tetragonal tantalum arsenide Ta3As [I-4, No. 82] by r2SCAN meta-GGA -> average volume per atom 17.1 Å³/atom [lab value: Ta3As (C2/c): volume = 17.00 Å³/atom (diffraction)]
tetragonal MgZrRh intermetallic [P4/nmm, No. 129] by r2SCAN+rVV10 -> average volume per atom 18.0 Å³/atom
monoclinic Ru7Si2O12 [C2/c, No. 15] by HISS -> average volume per atom 10.4 Å³/atom
orthorhombic mercury rhenium fluoride Hg2ReF6 [Cmmm, No. 65] by r2SCAN+rVV10 -> average volume per atom 16.1 Å³/atom
AsTe [Fm-3m] by SCAN -> average volume per atom 25.1 Å³/atom
monoclinic potassium actinium titanium sulfide KAcTiS4 [P21/m, No. 11] by r2SCAN+rVV10 -> average volume per atom 27.6 Å³/atom
Ba2MgS2Br2 [I4/mmm], +1% biaxial strain in the (100) plane by r2SCAN meta-GGA -> average volume per atom 29.9 Å³/atom
rhombohedral thallium niobium selenide Tl11Nb8Se16 [R3m, No. 160] by r2SCAN+rVV10 -> average volume per atom 24.7 Å³/atom
monoclinic CaPt2In2 intermetallic [P21/m, No. 11] by r2SCAN meta-GGA -> average volume per atom 22.5 Å³/atom
monoclinic tungsten aluminum indium selenide W2AlInSe8 [Cm, No. 8] by PET-OMAD-S (machine-learned potential) -> average volume per atom 21.9 Å³/atom
monoclinic Gd2Si2O7 (gadolinium pyrosilicate) [C2/m, No. 12], at 5 GPa by GGA-PBEsol -> average volume per atom 12.9 Å³/atom [lab value: Gd2Si2O7 (P-1) at ambient pressure: volume = 12.29 Å³/atom (diffraction)]
tetragonal Ti4CuAl intermetallic [P4/mmm, No. 123] by EAM (force field) -> average volume per atom 16.7 Å³/atom
YPdGa [Pnma] by r2SCAN meta-GGA -> average volume per atom 19.6 Å³/atom
tetragonal ordered Cd0.5Mg0.5S [P4/mmm, No. 123] by GGA-PBEsol -> average volume per atom 18.8 Å³/atom
Ni5Cu [P-6m2] by EAM (force field) -> average volume per atom 11.2 Å³/atom
orthorhombic Y4PtCu3 intermetallic [Pmm2, No. 25] by HISS+SOC -> average volume per atom 22.2 Å³/atom
tetragonal cadmium tin sulfide Cd4SnS5 [I4/mmm, No. 139] by rev-vdW-DF2 -> average volume per atom 21.8 Å³/atom
monoclinic Cu3Ga3Te4Se2 [C2, No. 5] by r2SCAN+rVV10 -> average volume per atom 25.1 Å³/atom
rhombohedral C18H48GeSi3Sn [R3, No. 146] by r2SCAN+rVV10 -> average volume per atom 9.3 Å³/atom
monoclinic Na2HgGe2S6 [Cc, No. 9] by r2SCAN meta-GGA -> average volume per atom 24.5 Å³/atom
Sr2P2O7 [C2/m] by r2SCAN meta-GGA -> average volume per atom 14.7 Å³/atom [lab value: Sr2P2O7 (Pna21): volume = 14.42 Å³/atom (diffraction)]
tetragonal HfRhIn5 intermetallic [P4/mmm, No. 123] by r2SCAN meta-GGA -> average volume per atom 21.6 Å³/atom
W (tungsten) by GGA-PBEsol -> average volume per atom 15.7 Å³/atom [lab value: volume = 15.85 Å³/atom (diffraction)]
trigonal NiCu intermetallic [P3m1, No. 156], at 2 GPa by DFT-LDA -> average volume per atom 10.4 Å³/atom
monoclinic potassium sodium iron hydride K2NaFeH6 [C2/c, No. 15] by r2SCAN meta-GGA -> average volume per atom 12.4 Å³/atom
hexagonal Ni3Sn, biaxial ε∥ = +1.6%, (10-10) plane by MS0 -> average volume per atom 12.5 Å³/atom [lab value: unstrained Ni3Sn (P63/mmc): volume = 12.89 Å³/atom (diffraction)]
alpha-silicon nitride, biaxial ε∥ = +1.5%, (11-20) plane by PET-OMat-S (machine-learned potential) -> average volume per atom 10.9 Å³/atom [lab value: unstrained Si3N4 (P31c): volume = 10.49 Å³/atom (diffraction)]
MgY2Ni4Si3 [P-4m2], +0.5% biaxial strain in the (110) plane by r2SCAN meta-GGA -> average volume per atom 15.4 Å³/atom
cubic titanium iridium rhodium antimonide Ti4Ir3RhSb4 [P-43m, No. 215] by r2SCAN meta-GGA -> average volume per atom 19.2 Å³/atom
CdSe [Fm-3m] by r2SCAN meta-GGA -> average volume per atom 23.0 Å³/atom [lab value: CdSe (P63mc): volume = 28.05 Å³/atom (diffraction)]
orthorhombic WRh intermetallic [Pmma, No. 51] by GGA-PBEsol -> average volume per atom 14.4 Å³/atom
tetragonal AlBAs2 [P-4m2, No. 115], uniaxial [001] strain of +1.6% by DFT-LDA -> average volume per atom 17.7 Å³/atom